At the PBEsol level, β-NiGa shows a shear elastic modulus of 49 GPa and a Young modulus of 135 GPa.
According to r2SCAN, Bi2WO6 (P212121) has a shear elastic modulus of 16 GPa and a Young modulus of 43 GPa.
According to r2SCAN, WGeAs (C2/m) has a shear elastic modulus of 113 GPa, a Young modulus of 275 GPa, a Poisson's ratio of 0.22, a mass per unit volume of 10.9 g/cc, a bulk modulus B of 162 GPa and an A^U of 0.45.
At the r2SCAN level, the Sc-Co-Ir compound Sc3CoIr2 (P-3m1, #164) shows a shear elastic modulus of 74.0 GPa, a Young modulus of 191 GPa, a Poisson's ratio of 0.29, a mass per unit volume of 9.81 g/cc, a bulk modulus B of 151 GPa and an A^U of 0.02.
At the r2SCAN level, the Sc-Mn-Ga compound Sc3MnGa2 (Cmmm, #65) shows a shear elastic modulus of 40.2 GPa, a Young modulus of 103 GPa, a Poisson's ratio of 0.28, a mass per unit volume of 4.82 g/cc, a bulk modulus B of 78.5 GPa and an A^U of 2.5.
According to r2SCAN, beta-antimony(III,V) oxide (C2/c, #15) has a shear elastic modulus of 74.7 GPa, a Young modulus of 181 GPa, a Poisson's ratio of 0.21, a mass per unit volume of 6.61 g/cc, a bulk modulus B of 95.2 GPa and an A^U of 1.1. Experimentally, SbO2 (C2/c) has a bulk modulus of 105 GPa (powder, 296 K, synchrotron XRD in a diamond anvil cell). Experimentally, SbO2 (phase not stated) has a density of 6.64 g/cm³ (artificial, from specific gravity).
At the r2SCAN+rVV10 level, calcium monofluoride (P4/nmm, #129) shows a shear elastic modulus of 22.2 GPa, a Young modulus of 56.4 GPa, a Poisson's ratio of 0.27, a mass per unit volume of 2.30 g/cc, a bulk modulus B of 41.6 GPa and an A^U of 0.42.
At the r2SCAN+rVV10 level, Sb8Se9 (R-3m, #166) shows a shear elastic modulus of 21.1 GPa, a Young modulus of 52.7 GPa, a Poisson's ratio of 0.25, a mass per unit volume of 5.92 g/cc, a bulk modulus B of 30.7 GPa and an A^U of 2.0.
At the r2SCAN+rVV10 level, Sr5IrSnN2 (P4/mmm) shows a shear elastic modulus of 30.4 GPa, a Young modulus of 76.3 GPa, a Poisson's ratio of 0.26, a mass per unit volume of 5.20 g/cc, a bulk modulus B of 51.6 GPa and an A^U of 1.2.
At the r2SCAN+U level, alpha-cobalt(II) metavanadate (C2/m, #12) shows a shear elastic modulus of 38.9 GPa, a Young modulus of 95.9 GPa, a Poisson's ratio of 0.23, a mass per unit volume of 4.24 g/cc, a bulk modulus B of 28.9 GPa and an A^U of 5.3.
According to r2SCAN, the Mg-In compound Mg4In3 (Immm, #71) has a shear elastic modulus of 18.8 GPa, a Young modulus of 49.6 GPa, a Poisson's ratio of 0.32, a mass per unit volume of 4.63 g/cc, a bulk modulus B of 46.5 GPa and an A^U of 0.20.
According to r2SCAN, the Nb-Co-Ni compound NbCo4Ni (F-43m, #216) has a shear elastic modulus of 77.9 GPa, a Young modulus of 207 GPa, a Poisson's ratio of 0.33, a mass per unit volume of 8.94 g/cc, a bulk modulus B of 203 GPa and an A^U of 0.08.
According to r2SCAN, the Ti-Fe compound TiFe12 (I4/mmm, #139) has a shear elastic modulus of 68.6 GPa, a Young modulus of 179 GPa, a Poisson's ratio of 0.31, a mass per unit volume of 7.28 g/cc, a bulk modulus B of 155 GPa and an A^U of 0.06.
According to r2SCAN, lanthanum palladium arsenide (LaPd5As2) (Immm, #71) has a shear elastic modulus of 25.4 GPa, a Young modulus of 71.5 GPa, a Poisson's ratio of 0.41, a mass per unit volume of 9.47 g/cc, a bulk modulus B of 131 GPa and an A^U of 5.0.
At the r2SCAN+rVV10 level, Ba11Sb4Te5 (Cc, #9) shows a shear elastic modulus of 16 GPa and a Young modulus of 41 GPa.
According to r2SCAN, ordered ScPtGe0.5Si1.5 (Cm, #8) has a shear elastic modulus of 64.4 GPa, a Young modulus of 167 GPa, a Poisson's ratio of 0.30, a mass per unit volume of 8.09 g/cc, a bulk modulus B of 136 GPa and an A^U of 0.47.
According to r2SCAN, the Ta-Mo compound Ta5Mo3 (P4/mmm, #123) has a shear elastic modulus of 61 GPa and a Young modulus of 168 GPa.
At the PBEsol level, C11b niobium disilicide shows a shear elastic modulus of 138 GPa and a Young modulus of 332 GPa. When NbSi2 (P6222) is measured, the shear modulus is 153.2 GPa (single crystal, resonant ultrasound spectroscopy) and the Young's modulus is 362.8 GPa (single crystal, resonant ultrasound spectroscopy).
At the r2SCAN level, BaPb3 (R-3m) shows a shear elastic modulus of 16.5 GPa, a Young modulus of 42.4 GPa, a Poisson's ratio of 0.28, a mass per unit volume of 9.20 g/cc, a bulk modulus B of 32.2 GPa and an A^U of 0.04. Experiment gives it a density of 9.62 g/cm³ (Mg3In type, single crystal, X-ray density, single-crystal X-ray diffraction).
At the r2SCAN level, C15 HoPt2 shows a shear elastic modulus of 83 GPa and a Young modulus of 215 GPa.
According to r2SCAN, zirconium tantalum silicide (ZrTaSi) (Pnma, #62) has a shear elastic modulus of 99.6 GPa, a Young modulus of 250 GPa, a Poisson's ratio of 0.26, a mass per unit volume of 9.27 g/cc, a bulk modulus B of 170 GPa and an A^U of 0.41.
At the r2SCAN level, ZrCoRuAl (F-43m) shows a shear elastic modulus of 108 GPa, a Young modulus of 267 GPa, a Poisson's ratio of 0.23, a mass per unit volume of 7.95 g/cc, a bulk modulus B of 166 GPa and an A^U of 0.01.
At the r2SCAN level, the Ti-Pd-In compound Ti5Pd4In (Pmmm, #47) shows a shear elastic modulus of 55.1 GPa, a Young modulus of 147 GPa, a Poisson's ratio of 0.33, a mass per unit volume of 8.01 g/cc, a bulk modulus B of 145 GPa and an A^U of 1.2.
At the r2SCAN level, VSe (P63/mmc) shows a shear elastic modulus of 51.6 GPa, a Young modulus of 128 GPa, a Poisson's ratio of 0.24, a mass per unit volume of 5.86 g/cc, a bulk modulus B of 83.6 GPa and an A^U of 0.77.